First-principles data

Task: estimate the r²SCAN result for WMoNiB2 [Imm2].
Answer: Drude plasma energy ħΩ_p 3.25 eV, √⟨v_F²⟩ 3.58 ×10⁵ m/s, electrical resistivity times electron MFP 18.4 ×10⁻¹⁶ Ω m², ħω_p,min 3.15 eV, largest principal value of ω_p 3.38 eV and ρλ product along the best axis 17.4 ×10⁻¹⁶ Ω m²

Q: What does HSE06 give for LaAgCu2F8 [I-4]?
A: The magnitude of the largest Cu magnetic moment within atomic spheres is 0.81 Bohr magnetons.

Task: estimate the r2SCAN+rVV10 with HSE06 band edges result for P-4m2 CdZnTe2(100) [zincblende (110)] on I-42d CuInTe2(110).
Answer: barrier height for holes going from CdZnTe₂ to CuInTe₂ -0.39 eV and barrier height for electrons going from CuInTe₂ to CdZnTe₂ 0.31 eV

Task: estimate the r2SCAN+rVV10 result for CdGaSbSe (11-20) [R3m, #160] (against: Si).
Answer: surface ionisation energy I at the semilocal level 4.99 eV and surface electron affinity χ from a semilocal functional 4.38 eV

Measurements on UIr2Zn20 (Fd-3m) find a band gap of 0 eV (a metal, no gap).
Task: estimate the r²SCAN result for the U-Ir-Zn compound UIr₂Zn₂₀ [Fd-3m, #227].
Answer: calculated VBM–CBM gap 0.00 eV

Q: What does r2SCAN+rVV10 give for the Ba-In-Bi compound Ba₃InBi₃ [Cmce, #64]?
A: The convex hull distance ΔE_hull is 5 meV/atom, the atomisation energy per atom is 3.42 eV atom⁻¹, the density ρ is 6.53 g/cm³ and the formation energy E_f calculated with spin–orbit coupling (SOC) is -0.985 eV atom⁻¹.

Q: What does r²SCAN give for Sc3NiPt2Sn3 [P-62m]?
A: The unscreened intraband plasma energy is 3.23 eV, the lowest bare plasma energy over all polarisations is 1.31 eV, the ħω of the lowest plasmon is 14.12 eV, the total solar absorptance of an opaque surface is 45 %, the luminous transmittance of a 10 nm thick film is 22 % and the spectral extent of optical hyperbolicity is 0.21 eV.

Q: What does HSE06 give for the Sc-Ag-Ga compound Sc₂AgGa₃ [Pmm2, #25]?
A: The softest optical mode frequency at q = 0 (negative if unstable) is 81.25 cm⁻¹.

Task: estimate the r²SCAN result for a neutral C interstitial in Sc-Zr-In compound ScZr₄In₅ [P4/mmm, #123] (40 atoms/cell).
Answer: electronic DOS in a window of about ±0.4 eV centered on the Fermi energy 0.633 states/eV per atom

Q: What does r²SCAN give for the potassium sodium nickel oxide KNa₂NiO₂ [I4/mmm, #139]?
A: The cell volume per atom is 16.2 Å^3/atom.

Q: What does r2SCAN+rVV10 give for C14H10O6U [C2/m]?
A: The frequency of the highest phonon mode is 3208 cm⁻¹, the ⟨ω_ph⟩ is 1022 cm⁻¹, the θ_D (from mean phonon frequency) is 1961 K, the largest phonon DOS gap is 1535 cm⁻¹, the vibrational zero-point energy is 190.1 meV/atom and the mass-specific isochoric heat capacity at 298 K is 0.618 J g⁻¹ K⁻¹.

Task: estimate the HSE06 result for ordered Mg₀.₂Cd₀.₈Te [R3m, #160].
Answer: calculated lowest direct bandgap 1.78 eV, bandgap calculated with spin–orbit coupling (SOC) 1.48 eV and calculated minimum direct band gap with spin-orbit coupling 1.48 eV

Task: estimate the r²SCAN result for NaPd2S3 [P-3m1].
Answer: m*_DOS (electrons) 3.1 m_e, N_C (300 K) 1.3e+20 cm⁻³, spacing of the two lowest CBs 0.75 eV, hole mass 2.6 m_e, effective hole mass for density of states calculations 11 m_e and valence band effective density of states N_v at 300 K 9.3e+20 cm⁻³

Task: estimate the r²SCAN result for the Ti-Pd-Cu compound TiPdCu [I4mm, #107] (constrained to the HfPdCu lattice).
Answer: calculated VBM–CBM gap 0.00 eV

Task: estimate the HSE06 result for the zirconium copper silicide ZrCuSi [P-6m2, #187].
Answer: bulk modulus 140 GPa

Task: estimate the HSE06 result for NaMgAsO₄ [Pnma, #62].
Answer: calculated VBM–CBM gap 5.63 eV

Q: What does r2SCAN+rVV10 give for HF [Fm-3m, #225] (under an applied pressure of 1.5 GPa)?
A: The absorption edge at α = 10 μm⁻¹ is 4.615 eV, the reflectivity at 589 nm is 12.14 %, the 589 nm refractive index is 2.069, the extinction coefficient κ (λ = 589 nm) is 0.000, the 193 nm refractive index is 2.585 and the extinction coefficient κ (λ = 193 nm) is 0.784.

Q: What does r2SCAN+rVV10 with HSE06 band edges give for the ZnGeAs₂(110) (I-42d)/InGaSb₂(100) (P-4m2) [zincblende (110)] heterojunction?
A: The barrier height for holes going from ZnGeAs₂ to InGaSb₂ is -0.18 eV and the barrier height for electrons going from InGaSb₂ to ZnGeAs₂ is 0.73 eV.

Task: estimate the r2SCAN+rVV10 result for 121Sb Mössbauer spectroscopy of tetradymite-type Sb₂Te₂Se [R-3m, #166].
Answer: isomer shift (IS) at the Sb site relative to InSb -6.54 mm/s

Task: estimate the r²SCAN result for the Ti-Cu-Be compound TiCu₆Be₆ [Immm, #71].
Answer: formation energy -0.14 eV atom⁻¹

Task: estimate the GGA-PBEsol result for the strontium indium lead chloride SrIn₂PbCl₆ [R3, #146] (constrained to the CaIn₂PbCl₆ lattice).
Answer: softest optical mode frequency at q = 0 (negative if unstable) 36.75 cm⁻¹, ⟨ε_∞⟩ 3.933, zero-frequency electronic refractive index (directional average) 1.983 and double refraction (n_e − n_o) -0.044

Q: What does r2SCAN+U give for the strontium indium chromium oxide Sr₃InCrO₆ [R-3c, #167] (at T = 600 K)?
A: The lattice thermal conductivity κ_L of an individual 100 nm crystallite along the a axis is 2.0 W m-1 K-1, the b-axis κ_ph within one 100 nm crystallite is 2.0 W m-1 K-1 and the intragranular κ_lat along the c axis (grain size 100 nm) is 3.3 W m-1 K-1.

Q: What does PET-OMAD-S (machine-learned potential) give for InGa3As2Sb2 [Amm2] (at 6 GPa)?
A: The softest optical mode frequency at q = 0 (negative if unstable) is 20.45 cm⁻¹.

Q: What does GGA-PBEsol give for the francium cesium potassium iodide Fr₂CsK₃I₆ [C2/m, #12]?
A: The softest optical mode frequency at q = 0 (negative if unstable) is 28.80 cm⁻¹, the ⟨ε_∞⟩ is 2.976 and the zero-frequency electronic refractive index (directional average) is 1.725.

In the lab, Tl2TeI6 (P21/c) shows an optical gap of 1.47 eV (optical).
Task: estimate the B3LYP result for Tl₂TeI₆ [P2₁/c, #14] (at the r2SCAN+rVV10 geometry) (remark: it relaxed far from the starting structure).
Answer: calculated lowest direct bandgap 2.56 eV

Q: What does r2SCAN+D3(BJ) give for Pt5Se6Te4 [P-3m1]?
A: The formation energy is -0.41 eV atom⁻¹.

In experiments on GaAs (F-43m), the shear modulus is 46.6 GPa and the Young's modulus is 119 GPa (single crystal).
Q: What does r²SCAN give for SC16 GaAs [Pa-3, #205]?
A: The rigidity modulus is 52 GPa and the modulus of elasticity is 124 GPa.

Task: estimate the vdW-DF2 result for the Ce-Ni-Al compound CeNi₂Al₃ [P6/mmm, #191].
Answer: formation energy -0.65 eV atom⁻¹

In experiments on Tl2SeO4 (Pnma), a = 7.927, b = 6.086, c = 10.934 Å (291 K, diffraction, on the paper's own axes).
Task: estimate the revPBE+D3 result for beta-K2SO4-type Tl₂SeO₄ (remark: D3 may have made this false).
Answer: lattice constant a 8.305 angstrom, unit-cell parameter b 6.251 angstrom and c-axis length 11.319 angstrom

Task: estimate the r2SCAN+rVV10 shifted to the HSE06 gap result for Tl3Pb2US6 [C2/m].
Answer: n_∞ 2.83, electronic part of the relative permittivity (ε_el) 8.01, 589 nm refractive index 3.10, birefringence in the long-wavelength limit 0.042, birefringence at 589 nm 0.070 and direct optical absorption onset E_onset at 1 μm⁻¹ 2.74 eV

Q: What does r²SCAN give for the Sc-Mg-Ag compound Sc₃MgAg [Cmcm, #63]?
A: The Drude plasma energy ħΩ_p is 2.77 eV, the √⟨v_F²⟩ is 3.01 ×10⁵ m/s, the electrical resistivity times electron MFP is 21.0 ×10⁻¹⁶ Ω m², the ħω_p,min is 2.31 eV, the largest principal value of ω_p is 3.12 eV and the ρλ product along the best axis is 17.2 ×10⁻¹⁶ Ω m².

Task: estimate the OFR2 result for the Ba-Ni compound Ba₂Ni₃ [P-3m1, #164].
Answer: cell volume per atom 27.0 Å^3/atom